Calculated properties

r2SCAN run on PbKPO4 (space group Pnma, No. 62) finished: formation energy from the elements = -2.22 eV atom⁻¹
PBEsol run on Ga3AlN2Sb2 (space group Pmm2) finished: formation energy from the elements = -0.05 eV atom⁻¹
rev-vdW-DF2 run on RuTi2Zr (space group P4/mmm, No. 123) finished: formation energy from the elements = -0.37 eV atom⁻¹
AM05 run on Ni2TiIn (space group Fm-3m) finished: formation energy from the elements = -0.38 eV atom⁻¹; vs measured: formation enthalpy -114 kJ/mol (by high-temperature direct reaction calorimetry)
LDA run on In2Sc2P3F3 (space group C2, No. 5) (remark: doubtful: it includes the strain energy of another functional's geometry) finished: formation energy from the elements = -1.76 eV atom⁻¹
r2SCAN+rVV10 run on Ga2Ba3As4 (space group C2/c, No. 15) finished: formation energy from the elements = -1.07 eV atom⁻¹
PBEsol run on VGa3Ba3Si2O14 (space group P321, No. 150) finished: formation energy from the elements = -2.62 eV atom⁻¹
MS0 run on FrSr2F5 (space group I4/mmm) finished: formation energy from the elements = -3.52 eV atom⁻¹
r2SCAN+rVV10 run on CdCeKSe3 (space group Cmcm, No. 63) finished: formation energy from the elements = -1.56 eV atom⁻¹
r2SCAN run on Ga2Ni2Cr (space group P4/nmm, No. 129) finished: formation energy from the elements = -0.28 eV atom⁻¹
PET-OMat-S (machine-learned potential) run on FePd3Mn4 (space group P4/mmm, No. 123) finished: formation energy from the elements = -0.10 eV atom⁻¹
HSE06 run on PdGe2O6 (space group P42/mnm, No. 136) finished: formation energy from the elements = -1.21 eV atom⁻¹
r2SCAN run on SrPd4Si12 (space group Im-3) finished: formation energy from the elements = -0.16 eV atom⁻¹
r2SCAN run on Ir2Sr (space group Fd-3m, No. 227) finished: formation energy from the elements = -0.33 eV atom⁻¹
PBEsol run on Zr4FeNiBi2 (space group Pm) finished: formation energy from the elements = -0.36 eV atom⁻¹
TPSS run on TiSi2C3 (space group P3m1, No. 156) (remark: doubtful: it includes the strain energy of another functional's geometry) finished: formation energy from the elements = -0.23 eV atom⁻¹